DFT results

Crystal; Symmetry; Case; Method; Result; measured
tetragonal Mn₄RuAu; P4/mmm; -; DFT (r2SCAN); V/N 14.7 A^3/atom; -
tetragonal LiBF₄; I4₁/a; -; hybrid DFT (HSE06); computed Eg^dir 11.23 eV; -
rhombohedral RbCaIrH₆; R3m; -; DFT (r2SCAN); "density ρ 4.05 g/cm³; E_coh per atom 3.23 eV atom⁻¹"; -
tetragonal TiSiAs; P4/nmm; -; DFT (PBEsol); "phonon-limited resistivity along the most conductive direction at 300 K 14.47 μΩ cm; ρ_max/ρ_min over crystal directions 4.38; electrical resistivity of a square nanowire 8 nm wide at 300 K 29.6 μΩ cm"; -
GaAlSe2; R3m; gap: HSE06, wavelength: 589, thickness: 500; r2SCAN with independent particles and HSE06's gap, at 589 nm; "refractive index n at 589 nm (below the direct band gap) 2.83; Δn at 589 nm (for hν < direct Eg) 0.007"; -
MnNi2Zn2; P4/m; -; DFT (r2SCAN); "density ρ 8.32 g/cm³; decomposition energy ΔEd (compound minus competing phases) 22 meV per atom; E_coh per atom 3.32 eV atom⁻¹; DOS(EF) 0.30 per eV per atom"; -
cubic KSrHg₂; Fm3̄m; -; DFT (r2SCAN); "density ρ 6.73 g/cm³; decomposition energy ΔEd (compound minus competing phases) 98 meV per atom; E_coh per atom 1.22 eV atom⁻¹; DOS(EF) 0.94 per eV per atom"; -
trigonal Mn₂Fe; P3̄m1; -; DFT (r2SCAN); formation energy from the elements 0.07 eV atom⁻¹; -
MgGeN2; R-3m; -; PET-MAD-S 1.6+D3(BJ) (machine-learned potential); lowest zone-center optical phonon frequency (negative if imaginary) 230.8 cm-1; -
monoclinic ZrSnSe₄; P2/m; free-standing 2D crystal, 1 layer; DFT (LDA); energy of cleavage 0.22 J m-2; -
trigonal Y₂CF₂; P3̄m1; -; r2SCAN+rVV10; computed energy band gap 1.41 eV; -
tetragonal ordered Mg₀.₈Zn₀.₂Te; I4̄; -; r2SCAN+rVV10; V/N 32.3 A^3/atom; -
hexagonal YTe; P6̄m2; -; DFT (PBEsol); "maximum local moment m_max 0.26 μ_B; volume magnetization μ0M 0.14 T; unsigned degree of spin polarisation at EF 15 %; magnetic energy difference ΔE = E_other − EFM (lowest-energy other order) 7 meV per magnetic atom"; -
LuCuSn; F-43m; -; DFT (PBEsol); electron-phonon resistivity at 300 K 24.7 μΩ cm; -
antifluorite Li₂O; -; -; PET-OMAD-S (machine-learned potential); "modulus of rigidity (Hill average) 69.39 GPa; VRH Young's modulus 160.8 GPa; second-order elastic constant C11 203.7 GPa; second-order elastic constant C12 15.98 GPa; second-order elastic constant C44 56.59 GPa; isotropic Poisson ratio (VRH) 0.159"; Young's modulus = 140 GPa (ceramic), C11 = 202 GPa (300 K, inelastic neutron scattering), C12 = 21.5 GPa (300 K, inelastic neutron scattering), C44 = 67 GPa
hexagonal NaSrSb; P6̄2m; on the lattice of NaSrAs; HSE06@PBE; computed energy band gap 1.53 eV; -